First-principles data

We ran DFT (r2SCAN) on the La-Pt-Zn compound LaPt2Zn4 (space group P42/mnm) and found that its energy above the convex hull is 0.0 meV atom⁻¹, its cohesive energy per atom is 3.77 eV/atom, its total DOS at the Fermi energy is 0.40 per eV per atom, its Sommerfeld constant without mass enhancement is 6.58 mJ/(mol K²), its density is 10.67 g/cm^3 and its ΔHf (incl. SOC) is -0.722 eV/atom.
When the Zr-Ti-Co-Ir compound ZrTiCoIr (space group F-43m) is calculated with DFT (r2SCAN), the energy above the convex hull is 48 meV atom⁻¹, the cohesive energy per atom is 6.20 eV/atom, the total DOS at the Fermi energy is 0.60 per eV per atom, the Sommerfeld constant without mass enhancement is 5.68 mJ/(mol K²), the density is 10.22 g/cm^3 and the ΔHf (incl. SOC) is -0.645 eV/atom.
In experiments on SnS (Pnma), the standard entropy is 77 J/(mol K) (298.15 K, evaluated compilation). When alpha-SnS is calculated with r²SCAN+rVV10, the S_vib(50 K) is 12.6 J/(mol K), the S_vib(100 K) is 31.0 J/(mol K), the S_vib(200 K) is 58.8 J/(mol K), the S_vib(298 K) is 77.2 J/(mol K), the S_vib(600 K) is 111.0 J/(mol K) and the S_vib(1000 K) is 136.4 J/(mol K).
Experiment gives Nb0.75Mo0.25 (alloy, bcc, Im-3m) a Sommerfeld coefficient of 4.52 mJ/(mol K²). When the Nb-Mo compound Nb3Mo (space group Fm-3m) is calculated with PBEsol+DMFT at 600 K with a fixed double counting, paramagnetic, the paramagnetic DMFT band gap is 0.0 eV, the DMFT mass enhancement is 1.08, the DMFT-calculated electronic heat capacity coefficient per f.u. is 11.3 mJ/(mol K²), the max. local √⟨m_z²⟩ (DMFT) is 1.76 μ_B and the largest persistent on-site moment along one axis in the paramagnetic DMFT solution is 0.15 μ_B.
When NiPt2Zn (space group P4/mmm) is calculated with PBEsol+DMFT, the γ is 16.864 mJ/(mol K²).
When the Sc-Pt-Ga compound Sc2PtGa3 (space group Fmmm) is calculated with DFT (r2SCAN), the energy above the convex hull is 61 meV atom⁻¹, the cohesive energy per atom is 4.59 eV/atom, the total DOS at the Fermi energy is 0.45 per eV per atom, the Sommerfeld constant without mass enhancement is 6.36 mJ/(mol K²), the density is 7.84 g/cm^3 and the ΔHf (incl. SOC) is -0.873 eV/atom.
When Hf2TiNi3PdAs4 (space group Pm) is calculated with DFT (r2SCAN), the energy above the convex hull is 24 meV atom⁻¹, the cohesive energy per atom is 5.05 eV/atom, the total DOS at the Fermi energy is 0.17 per eV per atom, the Sommerfeld constant without mass enhancement is 4.3 mJ/(mol K²), the density is 9.28 g/cm^3 and the ΔHf (incl. SOC) is -0.777 eV/atom.
When CuCr4S8 (space group F-43m) is calculated with DFT (r2SCAN), the energy above the convex hull is 55 meV atom⁻¹, the cohesive energy per atom is 4.02 eV/atom, the total DOS at the Fermi energy is 0.39 per eV per atom, the Sommerfeld constant without mass enhancement is 12.0 mJ/(mol K²) and the density is 3.84 g/cm^3.
We ran DFT (r2SCAN) on Pt7Ge2B2 (space group Cmmm) and found that its energy above the convex hull is 75 meV atom⁻¹, its cohesive energy per atom is 5.73 eV/atom, its total DOS at the Fermi energy is 0.21 per eV per atom, its Sommerfeld constant without mass enhancement is 5.5 mJ/(mol K²), its density is 15.84 g/cm^3 and its ΔHf (incl. SOC) is -0.246 eV/atom.
We ran PBEsol+DMFT on V4S5Se2Te (space group P3m1) and found that its γ is 58.21 mJ/(mol K²).
When BiUTe (space group P4/nmm) is calculated with r²SCAN+rVV10, the energy above the convex hull is 0.0 meV atom⁻¹, the cohesive energy per atom is 4.50 eV/atom, the total DOS at the Fermi energy is 0.56 per eV per atom, the Sommerfeld constant without mass enhancement is 3.96 mJ/(mol K²), the density is 10.41 g/cm^3 and the ΔHf (incl. SOC) is -0.773 eV/atom.
We ran DFT (r2SCAN) on Mo3NiRh4 (space group I4/mmm) and found that its energy above the convex hull is 45 meV atom⁻¹, its cohesive energy per atom is 5.57 eV/atom, its total DOS at the Fermi energy is 0.71 per eV per atom, its Sommerfeld constant without mass enhancement is 13.44 mJ/(mol K²) and its density is 11.32 g/cm^3.
We ran DFT (r2SCAN) on SrCa2Y (space group P4/mmm) and found that its energy above the convex hull is 100 meV atom⁻¹, its cohesive energy per atom is 2.42 eV/atom, its total DOS at the Fermi energy is 0.98 per eV per atom, its Sommerfeld constant without mass enhancement is 9.28 mJ/(mol K²) and its density is 2.47 g/cm^3.
We ran r²SCAN, harmonic on orthorhombic NiGe and found that its r²SCAN-calculated S_vib at 298 K is 60.6 J/(mol K), its frequency of the top phonon branch at Γ at the r2SCAN level, ignoring LO-TO splitting is 278 cm^-1, its r²SCAN minimum phonon frequency (negative if imaginary, otherwise set to 0) is 0 cm^-1, its lowest zone-centre optical mode frequency calculated with r2SCAN (negative if imaginary) is 107 cm^-1, its average phonon frequency ⟨ω⟩ calculated with r2SCAN is 185 cm^-1 and its r2SCAN ZPE is 34.3 meV atom⁻¹.
When YSb3O9 (space group P21/m) is calculated with DFT (r2SCAN), the S_vib(50 K) is 9 J/(mol K), the S_vib(100 K) is 46 J/(mol K), the S_vib(200 K) is 139 J/(mol K), the S_vib(298 K) is 224 J/(mol K), the S_vib(600 K) is 412 J/(mol K) and the S_vib(1000 K) is 569 J/(mol K).
We ran a learned potential, harmonic, at constant volume, without any electrons' part, on a structure that the potential relaxed and DFT didn't on La2MgGeO6 (space group R-3) and found that its harmonic vibrational heat capacity at T = 298 K using a machine-learning force field (MLFF) is 191 J/(mol K).
We ran DFT (r2SCAN) on SrCaPt2Ga2 (space group P-3m1) and found that its energy above the convex hull is 36 meV atom⁻¹, its cohesive energy per atom is 4.40 eV/atom, its total DOS at the Fermi energy is 0.54 per eV per atom, its Sommerfeld constant without mass enhancement is 7.62 mJ/(mol K²), its density is 8.11 g/cm^3 and its ΔHf (incl. SOC) is -0.898 eV/atom.
When potassium lithium plutonium oxide (K4LiPu3O8) (space group R-3m) is calculated with DFT (r2SCAN), the energy above the convex hull is 38 meV atom⁻¹, the cohesive energy per atom is 4.94 eV/atom, the total DOS at the Fermi energy is 0.52 per eV per atom, the Sommerfeld constant without mass enhancement is 19.7 mJ/(mol K²), the density is 6.49 g/cm^3 and the ΔHf (incl. SOC) is -2.620 eV/atom.
When the Ni-Cu compound NiCu3 (space group Cmmm) is calculated with DFT (r2SCAN), the constant-volume heat capacity at 50 K is 18.8 J/(mol K), the constant-volume heat capacity at 100 K is 57.2 J/(mol K), the constant-volume heat capacity at 200 K is 85.6 J/(mol K), the constant-volume heat capacity at 298 K is 92.8 J/(mol K), the constant-volume heat capacity at 600 K is 98.0 J/(mol K) and the constant-volume heat capacity at 1000 K is 99.2 J/(mol K).
When Y4Pt3Ag (space group R-3m) is calculated with DFT (r2SCAN), the energy above the convex hull is 50 meV atom⁻¹, the cohesive energy per atom is 5.60 eV/atom, the total DOS at the Fermi energy is 0.58 per eV per atom, the Sommerfeld constant without mass enhancement is 10.88 mJ/(mol K²), the density is 10.03 g/cm^3 and the ΔHf (incl. SOC) is -1.027 eV/atom.
We ran r²SCAN+U on ZnMn2GeO6 (space group R3) and found that its S_vib(50 K) is 8 J/(mol K), its S_vib(100 K) is 36 J/(mol K), its S_vib(200 K) is 107 J/(mol K), its S_vib(298 K) is 174 J/(mol K), its S_vib(600 K) is 322 J/(mol K) and its S_vib(1000 K) is 443 J/(mol K).
We ran DFT (r2SCAN) on copper silicide (Cu3Si) (space group I4/mmm) and found that its energy above the convex hull is 36 meV atom⁻¹, its cohesive energy per atom is 4.13 eV/atom, its total DOS at the Fermi energy is 0.29 per eV per atom, its Sommerfeld constant without mass enhancement is 2.72 mJ/(mol K²) and its density is 7.82 g/cm^3.
We ran DFT (r2SCAN) on the V-Al compound V7Al (space group R-3m) and found that its energy above the convex hull is 58 meV atom⁻¹, its cohesive energy per atom is 4.62 eV/atom, its total DOS at the Fermi energy is 1.19 per eV per atom, its Sommerfeld constant without mass enhancement is 22.40 mJ/(mol K²) and its density is 5.84 g/cm^3.
When titanium tantalum gold carbide (Ti2TaAuC) (space group P4/mmm) is calculated with DFT (r2SCAN), the energy above the convex hull is 106 meV atom⁻¹, the cohesive energy per atom is 6.23 eV/atom, the total DOS at the Fermi energy is 0.79 per eV per atom, the Sommerfeld constant without mass enhancement is 9.25 mJ/(mol K²), the density is 10.89 g/cm^3 and the ΔHf (incl. SOC) is -0.581 eV/atom.
We ran PBEsol+DMFT on titanium zirconium nitride (Ti2Zr2N) (space group P4/mmm) and found that its γ is 13.295 mJ/(mol K²).
When Sn3TeSe8 (space group R-3m) is calculated with r²SCAN+rVV10, the S_vib(50 K) is 70 J/(mol K), the S_vib(100 K) is 188 J/(mol K), the S_vib(200 K) is 364 J/(mol K), the S_vib(298 K) is 476 J/(mol K), the S_vib(600 K) is 682 J/(mol K) and the S_vib(1000 K) is 834 J/(mol K).
When the Ti-V-Al compound Ti3VAl2 (space group P-3m1) is calculated with DFT (r2SCAN), the energy above the convex hull is 1 meV atom⁻¹, the cohesive energy per atom is 4.66 eV/atom, the total DOS at the Fermi energy is 0.60 per eV per atom, the Sommerfeld constant without mass enhancement is 8.46 mJ/(mol K²) and the density is 4.30 g/cm^3.
When tantalum sulfide (TaS3) (space group C2/m) is calculated with r²SCAN+rVV10, the S_vib(50 K) is 8.0 J/(mol K), the S_vib(100 K) is 26.8 J/(mol K), the S_vib(200 K) is 67.6 J/(mol K), the S_vib(298 K) is 100.0 J/(mol K), the S_vib(600 K) is 164.8 J/(mol K) and the S_vib(1000 K) is 214.4 J/(mol K).
When vanadium tungsten silicide (V2WSi6) (space group C222) is calculated with DFT (r2SCAN), the energy above the convex hull is 11 meV atom⁻¹, the cohesive energy per atom is 5.44 eV/atom, the total DOS at the Fermi energy is 0.37 per eV per atom, the Sommerfeld constant without mass enhancement is 7.83 mJ/(mol K²), the density is 6.54 g/cm^3 and the ΔHf (incl. SOC) is -0.395 eV/atom.
We ran DFT (r2SCAN) on the Fe-Zn compound Fe3Zn4 (space group P63/m) and found that its energy above the convex hull is 33 meV atom⁻¹, its cohesive energy per atom is 2.83 eV/atom, its total DOS at the Fermi energy is 0.35 per eV per atom, its Sommerfeld constant without mass enhancement is 5.88 mJ/(mol K²) and its density is 7.96 g/cm^3.
We ran DFT (r2SCAN) on strontium calcium indium nitride (SrCaInN) (space group Cmcm) and found that its energy above the convex hull is 7 meV atom⁻¹, its cohesive energy per atom is 3.53 eV/atom, its total DOS at the Fermi energy is 0.28 per eV per atom, its Sommerfeld constant without mass enhancement is 2.64 mJ/(mol K²) and its density is 4.37 g/cm^3.
When gallium tin telluride (GaSn5Te6) (space group C2/m) is calculated with r²SCAN+rVV10, the energy above the convex hull is 44 meV atom⁻¹, the cohesive energy per atom is 3.21 eV/atom, the total DOS at the Fermi energy is 0.32 per eV per atom, the Sommerfeld constant without mass enhancement is 9.1 mJ/(mol K²), the density is 6.48 g/cm^3 and the ΔHf (incl. SOC) is -0.252 eV/atom.